First-principles data

Sn3PtK (space group I4mm, no. 107) was studied in r2SCAN, where its atomic volume equals 26.9 Å³/atom.

Within r2SCAN, CsHgAlF6 (space group Imma) is found to have an effective hole mass parallel to a of 1.3 m₀ and a b-axis hole effective mass of 50 m₀.

Within revTPSS, Al4Se3SCl4 (space group P1) (remark: doubtful: it includes the strain energy of another functional's geometry) is found to have a ΔE_mix vs. C2/m AlSCl and C2/m AlSeCl of 1.141 meV atom⁻¹.

Within r2SCAN, Mg2Ir3Zn6 (space group C2/m) is found to have an electric field gradient (EFG) V_zz at magnesium nuclei of -1.38 ×10²¹ V/m², an EFG asymmetry parameter η at the Mg site of 0.27, an absolute value of eQV_zz/h at the magnesium nucleus of 6.62 MHz and a highest pure quadrupole resonance frequency of magnesium of 1.96 MHz.

CoTe5 (space group Cmmm) was studied in LDA, where its near-Fermi-level density of states (DOS, window half-width ≈ 0.2 eV) equals 0.622 states/eV per atom.

GaZn2Sc (space group P4/mmm, no. 123) was studied in PBEsol, where its near-Fermi-level density of states (DOS, window half-width ≈ 0.2 eV) equals 0.568 states/eV per atom, its average band velocity magnitude at E_F equals 5.779 10⁵ m/s, its VRH shear modulus G equals 50.68 GPa, its polycrystalline Young's modulus (Hill) equals 127.8 GPa, its C11 equals 132.9 GPa and its C12 equals 79.28 GPa.

Ti3Bi2O9 (space group Ima2, no. 46) was studied in r2SCAN+rVV10, where its formation energy from the elements equals -2.65 eV atom⁻¹.

Ca2RuSn3 (space group P63/mmc) was studied in r2SCAN, where its ε_2 at 3 eV excluding the intraband (Drude) term equals 16 and its ε_2 at 5 eV excluding the intraband (Drude) term equals 7.6.

ThTlRbBr6 (space group P-31c, no. 163) was studied in r2SCAN+rVV10, where its theoretical band gap equals 3.89 eV.

A two-dimensional (2D) nanosheet of Sn2HfSe6 (space group P-31m, no. 162) (1-layer-thick film) was studied in SevenNet-l3i5+D3(BJ) (machine-learned potential), where its cleavage energy E_cl equals 0.36 J/m2.

Within HSE06, ordered RuCuZn1.5Cd0.5 (space group Fmmm, no. 69) (under biaxial strain of +2% in the (001) plane) is found to have a lowest optical phonon frequency at Γ (imaginary shown as negative) of 60.82 cm^-1.

Ti2InN (space group P63/mmc) was studied in r2SCAN, where its u_rms of Ti along c at 298 K equals 0.059 Å, its Ti RMS displacement ⊥ c at 298 K equals 0.061 Å, its u_rms of In along c at 298 K equals 0.067 Å, its In RMS displacement ⊥ c at 298 K equals 0.077 Å, its u_rms of N along c at 298 K equals 0.069 Å and its N RMS displacement ⊥ c at 298 K equals 0.062 Å.

Bi3RuLa6Se2 (space group C2/m, no. 12) was studied in r2SCAN+rVV10, where its formation energy from the elements equals -1.38 eV atom⁻¹.

Within r2SCAN+rVV10, CdCeFrTe3 (space group Cmcm, no. 63) is found to have an atomic volume of 39.7 Å³/atom.

ordered CdTe0.2S0.8 (space group I-4m2, no. 119) was studied in r2SCAN+rVV10 and r2SCAN, where its electron Fröhlich parameter α_e equals 0.457, its polaron binding energy E_pol (electron) equals 15 meV and its polaronic electron mass equals 0.14 m₀.

Within r2SCAN, Al3PtSc3Si2 (space group P-62m, no. 189) is found to have a reflectance dip wavelength of 390 nm and a reflectance at the dip minimum of 46 %.

The 119Sn Mössbauer spectrum of Mg2InSn2 (space group Cmmm) was studied in r2SCAN, where its Sn isomer shift δ (vs. CaSnO3 or SnO2) equals 2.37 mm/s, its quadrupole splitting (QS) at the Sn site equals 0.66 mm/s, its electric field gradient (EFG) V_zz at tin nuclei equals -7.37 ×10²¹ V/m² and its EFG asymmetry parameter η at the Sn site equals 0.70.

Nb(Mg) in antifluorite magnesium methanide (sublattice concentration 1/32) was studied in PBEsol+DMFT, where its maximum PM-phase persistent d-shell moment equals 1.107 μB and its largest equal-time local magnetic moment of any d shell equals 1.949 μB.

Within HSE06+D3(BJ), Hf3S3Se2Te (space group R3, no. 146) is found to have a theoretical lowest direct bandgap of 1.892 eV.

melt-quenched amorphous Si0.86B0.14OxNy (N/(N+O) = 0.79) was studied in r2SCAN+rVV10 (remark: a learned potential made the glass), where its average Born effective charge of B equals 2.11 e, its average Born effective charge of N equals -2.34 e, its average Born effective charge of O equals -1.99 e and its average Born effective charge of Si equals 3.30 e.

FeYSr3N4 (space group P-1, no. 2) was studied in r2SCAN, where its atomic volume equals 17.3 Å³/atom.

Fe(Co) (site 2 of 2) in CuAuPt4Co2 (space group P4mm, no. 99) (25% Fe substitution) was studied in r2SCAN, where its near-Fermi-level density of states (DOS, window half-width ≈ 0.4 eV) equals 0.660 states/eV per atom, its spin polarization near the Fermi level equals -36.22 %, its net magnetic moment of the simulation cell (spin only) equals 11.62 μB and its maximum atom-resolved spin moment equals 3.345 μB.

Within r2SCAN, gallium antimonate (space group Cmmm, no. 65) is found to have an electron Fröhlich parameter α_e of 1.11, a polaron binding energy E_pol (electron) of 83 meV, a polaronic electron mass of 0.30 m₀, a Fröhlich polaron coupling constant for holes of 2.66, a hole polaron binding energy of 206 meV and a hole polaron effective mass of 2.5 m₀.

Within r2SCAN+rVV10, Sn3AgSe4 (space group Cmmm, no. 65) is found to have a bulk modulus of 62 GPa.

Within MACE-MPA-0 (machine-learned potential), zinc-blende cadmium monosulfide is found to have a formation energy from the elements of -0.65 eV atom⁻¹. Experiment gives it a formation enthalpy of -148 kJ/mol (at 298 K, by oxide melt solution calorimetry).

Within r2SCAN, Pb2InLiO6 (space group P-31m, no. 162) is found to have a formation energy from the elements of -1.30 eV atom⁻¹.

Rb2SeCl6 (space group Fm-3m) was studied in r2SCAN+rVV10, where its shear modulus equals 10.7 GPa, its tensile modulus equals 27.0 GPa, its Poisson's ratio ν equals 0.26, its crystal density equals 3.15 g/cc, its bulk modulus of elasticity equals 19.0 GPa and its elastic anisotropy index Aᵁ equals 0.42. Experiment gives Rb2SeCl6 (Fm-3m) a density of 3.07 g/cm³ (cubic I1_1).

Within r2SCAN+U, Li2AcUF8 (space group I-4) is found to have an electric field gradient (EFG) V_zz at actinium nuclei of -21.6 ×10²¹ V/m² and an EFG asymmetry parameter η at the Ac site of 0.10.

KCrSnSe4 (space group Pm) was studied in r2SCAN+rVV10, where its electric field gradient (EFG) V_zz at potassium nuclei equals -1.99 ×10²¹ V/m², its EFG asymmetry parameter η at the K site equals 0.30, its absolute value of eQV_zz/h at the potassium nucleus equals 2.91 MHz, its highest pure quadrupole resonance frequency of potassium equals 1.48 MHz, its electric field gradient (EFG) V_zz at chromium nuclei equals -0.58 ×10²¹ V/m² and its EFG asymmetry parameter η at the Cr site equals 0.72.

Within HSE06, V8MgO20 (space group Pm, no. 6) is found to have an effective density of states for holes at room temperature of 2.1e+20 cm^-3.

Ga4BaSb2O12 (space group I4/m, no. 87) was studied in r2SCAN+SOC, where its valence-band spin splitting equals 0.00 meV, its valence-band spin-splitting coefficient α equals 0.00 eV Å, its conduction band spin-splitting energy equals 0.00 meV and its spin-splitting coefficient α_CB equals 0.00 eV Å.

PbRh3H (space group Pm-3m, no. 221) was studied in r2SCAN, where its theoretical energy gap including spin-orbit interaction equals 0.00 eV.